Measured properties

BaBPF10 (P-62m, Z = 3, single crystal, 200 K, single-crystal X-ray diffraction) by measurement -> conventional cell volume 557.2 Å³, or 14.29 Å³ per atom
Cs2MoP2O9 (Pbca, 112 atoms per cell, 296 K, diffraction) by measurement -> conventional cell volume 1992 Å³, or 17.79 Å³ per atom
KNO3 (R3m, hexagonal axes, 15 atoms per cell, single crystal, 123 K, single-crystal X-ray diffraction) by measurement -> conventional cell volume 225.6 Å³, or 15.04 Å³ per atom
TbN (Fm-3m, Z = 4) by measurement -> conventional cell volume 119.1 Å³, or 14.89 Å³ per atom
ZnPH5CNO4 (C2/c, Z = 8, 293 K, diffraction) by measurement -> conventional cell volume 979.6 Å³, or 9.42 Å³ per atom
KH2AsO4 (tetragonal, I-42d, Z = 4, 363 K) by measurement -> conventional cell volume 419.3 Å³, or 13.10 Å³ per atom
V (bcc, Im-3m, 2 atoms per cell) by measurement -> conventional cell volume 28.09 Å³, or 14.05 Å³ per atom
SrHfO3 (E2_1 (perovskite type), Pm-3m, 5 atoms per cell) by measurement -> conventional cell volume 67.92 Å³, or 13.58 Å³ per atom
KNi4P3O12 (Pnnm, Z = 4, diffraction) by measurement -> conventional cell volume 946 Å³, or 11.83 Å³ per atom